Computed values

1. AuNi2InSb in P3m1: r2SCAN+rVV10 atomic volume 16.8 Å^3/atom
2. tetragonal Sr2ZrPdO6 in #123, P4/mmm order with 67% unlike pairs: PET-OMat-S (machine-learned potential) atomic volume 13.6 Å^3/atom
3. BaZnBiAs in I4/mmm: r2SCAN+rVV10 atomic volume 28.1 Å^3/atom
4. Cr0.5Bi1.5S3 in #1, random solid solution: r2SCAN+rVV10 (remark: The cell didn't keep the structure that is given, since its atoms moved up to 1.3 Å from their sites, so its values are those of a distorted form) atomic volume 24.0 Å^3/atom
5. monoclinic Sc2Pd2Ga3Ge in #8: r²SCAN atomic volume 16.8 Å^3/atom
6. monoclinic Na2Se2O7 in #15: HSE atomic volume 14.6 Å^3/atom
7. orthorhombic La3NbO4S3 in #33: r²SCAN atomic volume 18.2 Å^3/atom
8. monoclinic NbCoNi6 in #12: r²SCAN atomic volume 11.4 Å^3/atom
9. tetragonal LiHgVO4 in #113: r2SCAN+rVV10 atomic volume 13.5 Å^3/atom
10. trigonal EuMn2Sb2 in #156: GGA-PBEsol (remark: doubtful) atomic volume 24.5 Å^3/atom; vs experiment: EuMn2Sb2 (P-3m1): volume 27.71 Å³/atom (diffraction)
11. orthorhombic Al2PSb in #43, I-42d order: SevenNet-0 (machine-learned potential) atomic volume 24.8 Å^3/atom
12. monoclinic GeSi2N4 in #11: MACE-MPA-0 (machine-learned potential) atomic volume 11.2 Å^3/atom
13. orthorhombic HgScAu2Si2 in #38: PET-MAD-S 1.6 (machine-learned potential) atomic volume 18.4 Å^3/atom
14. Be4PoTe3 in Pmn21: HSE06+D3 atomic volume 21.8 Å^3/atom
15. tetragonal Ba2HfS4 in #139: HSE atomic volume 27.3 Å^3/atom
16. Sr2Ga7Sn in P-4m2: r²SCAN atomic volume 22.3 Å^3/atom
17. monoclinic SnPtS2Se2 in #12, -0.8% uniaxial strain along [001]: PET-MAD-S 1.6+D3(BJ) (machine-learned potential) atomic volume 22.8 Å^3/atom
18. orthorhombic Hf3B4 in #71, at 5 GPa: GGA-PBEsol atomic volume 11.2 Å^3/atom
19. tetragonal ZnAlBS4 in #82: r2SCAN+rVV10 atomic volume 18.5 Å^3/atom
20. tetragonal MnCoGa2 in #123: r²SCAN atomic volume 12.8 Å^3/atom; vs experiment: MnCoGa2 (Fm-3m): volume 12.47 Å³/atom (diffraction)
21. La0.762Y0.238OF in #129, random solid solution: r²SCAN atomic volume 15.5 Å^3/atom
22. In2Ga2PAs3 in R3m, +1% biaxial strain in the (10-10) plane: r²SCAN atomic volume 25.3 Å^3/atom
23. A-site-ordered perovskite calcium copper ruthenate: r²SCAN atomic volume 10.2 Å^3/atom; vs experiment: volume 10.25 Å³/atom (diffraction)
24. orthorhombic Al5Sb3Te3 in #25: HSE atomic volume 30.9 Å^3/atom